First-principles data

With r²SCAN, we obtain for Cu8Pt (space group I4/mmm, tetragonal) an energy above hull of 5 meV/atom, a cohesive energy of 4.17 eV/atom, a states at Fermi level of 0.28 per eV per atom, an unenhanced Sommerfeld coefficient of 5.94 mJ/(mol K²), a density of 10.89 g/cm³ and a formation energy with spin-orbit coupling of -0.068 eV/atom.
With r²SCAN, we obtain for SnTi2 (space group I4/mmm, tetragonal) an energy above hull of 45 meV/atom, a cohesive energy of 4.55 eV/atom, a states at Fermi level of 0.73 per eV per atom, an unenhanced Sommerfeld coefficient of 5.13 mJ/(mol K²), a density of 6.47 g/cm³ and a formation energy with spin-orbit coupling of -0.338 eV/atom.
Calculations on IrNiB (space group Fdd2, orthorhombic) with r²SCAN yield an energy above hull of 24 meV/atom, a cohesive energy of 6.21 eV/atom, a states at Fermi level of 0.57 per eV per atom, an unenhanced Sommerfeld coefficient of 4.05 mJ/(mol K²), a density of 13.02 g/cm³ and a formation energy with spin-orbit coupling of -0.212 eV/atom.
With r²SCAN, we obtain for HgPtCs2 (space group P-3m1, trigonal) an energy above hull of 0.0 meV/atom, a cohesive energy of 2.13 eV/atom, a states at Fermi level of 0.35 per eV per atom, an unenhanced Sommerfeld coefficient of 3.28 mJ/(mol K²), a density of 6.71 g/cm³ and a formation energy with spin-orbit coupling of -0.242 eV/atom.
Calculations on HfScP2 (space group I4_1/amd, tetragonal) with r²SCAN yield an energy above hull of 10 meV/atom, a cohesive energy of 5.86 eV/atom, a states at Fermi level of 0.34 per eV per atom, an unenhanced Sommerfeld coefficient of 3.24 mJ/(mol K²), a density of 6.51 g/cm³ and a formation energy with spin-orbit coupling of -1.572 eV/atom.
Calculations on Au4Ba3Sb4 (space group C2/m, monoclinic) with r2SCAN+rVV10 yield an energy above hull of 43 meV/atom, a cohesive energy of 3.85 eV/atom, a states at Fermi level of 0.18 per eV per atom, an unenhanced Sommerfeld coefficient of 4.7 mJ/(mol K²), a density of 8.81 g/cm³ and a formation energy with spin-orbit coupling of -0.841 eV/atom.
With r²SCAN, we obtain for PtCo2Zr (space group P4/mmm, tetragonal) an energy above hull of 151 meV/atom, a cohesive energy of 5.66 eV/atom, a states at Fermi level of 0.53 per eV per atom, an unenhanced Sommerfeld coefficient of 5.00 mJ/(mol K²), a density of 11.77 g/cm³ and a formation energy with spin-orbit coupling of -0.447 eV/atom.
With r²SCAN, we obtain for Mo3V4Nb (space group Pmmm, orthorhombic) an energy above hull of 42 meV/atom, a cohesive energy of 5.33 eV/atom, a states at Fermi level of 1.02 per eV per atom, an unenhanced Sommerfeld coefficient of 19.28 mJ/(mol K²) and a density of 8.30 g/cm³.
With r²SCAN, we obtain for Au2CuTi (space group Pmmm, orthorhombic) an energy above hull of 81 meV/atom, a cohesive energy of 4.14 eV/atom, a states at Fermi level of 0.42 per eV per atom, an unenhanced Sommerfeld coefficient of 3.96 mJ/(mol K²), a density of 13.37 g/cm³ and a formation energy with spin-orbit coupling of -0.311 eV/atom.
Calculations on AmOAt (space group P4/nmm) with r2SCAN+rVV10 yield an energy above hull of 0.0 meV/atom, a states at Fermi level of 0.34 per eV per atom, an unenhanced Sommerfeld coefficient of 2.43 mJ/(mol K²), a density of 10.01 g/cm³ and a formation energy with spin-orbit coupling of -2.453 eV/atom.
With r²SCAN, we obtain for Sc5Sb2P (space group Pnma, orthorhombic) an energy above hull of 0.0 meV/atom, a cohesive energy of 4.71 eV/atom, a states at Fermi level of 0.66 per eV per atom, an unenhanced Sommerfeld coefficient of 12.40 mJ/(mol K²), a density of 4.80 g/cm³ and a formation energy with spin-orbit coupling of -1.129 eV/atom.
Calculations on FeGe (space group I4/mmm) with r²SCAN yield an energy above hull of 102 meV/atom, a cohesive energy of 4.22 eV/atom, a states at Fermi level of 0.48 per eV per atom, an unenhanced Sommerfeld coefficient of 2.24 mJ/(mol K²) and a density of 7.33 g/cm³. In the lab, FeGe (P213) shows a Sommerfeld coefficient of 10.6 mJ/(mol K²) (at low temperatures, from the heat capacity, on single crystals).
Calculations on AuAgCaBa (space group Amm2, orthorhombic) with r²SCAN yield an energy above hull of 53 meV/atom, a cohesive energy of 3.12 eV/atom, a states at Fermi level of 0.66 per eV per atom, an unenhanced Sommerfeld coefficient of 6.24 mJ/(mol K²), a density of 6.56 g/cm³ and a formation energy with spin-orbit coupling of -0.515 eV/atom.
With r²SCAN, we obtain for Bi2CuPd8 (space group C2/m, monoclinic) an energy above hull of 33 meV/atom, a cohesive energy of 3.93 eV/atom, a states at Fermi level of 0.47 per eV per atom, an unenhanced Sommerfeld coefficient of 12.1 mJ/(mol K²), a density of 12.33 g/cm³ and a formation energy with spin-orbit coupling of -0.134 eV/atom.
With r²SCAN, we obtain for CaCuAgGa2 (space group I-4m2) an energy above hull of 71 meV/atom, a cohesive energy of 3.20 eV/atom, a states at Fermi level of 0.46 per eV per atom, an unenhanced Sommerfeld coefficient of 5.40 mJ/(mol K²) and a density of 6.11 g/cm³.
Calculations on Ga2Pt2CoMnTi2 (space group P-4m2, tetragonal) with r²SCAN yield an energy above hull of 94 meV/atom, a cohesive energy of 4.95 eV/atom, a states at Fermi level of 0.67 per eV per atom, an unenhanced Sommerfeld coefficient of 12.64 mJ/(mol K²), a density of 10.7 g/cm³ and a formation energy with spin-orbit coupling of -0.648 eV/atom.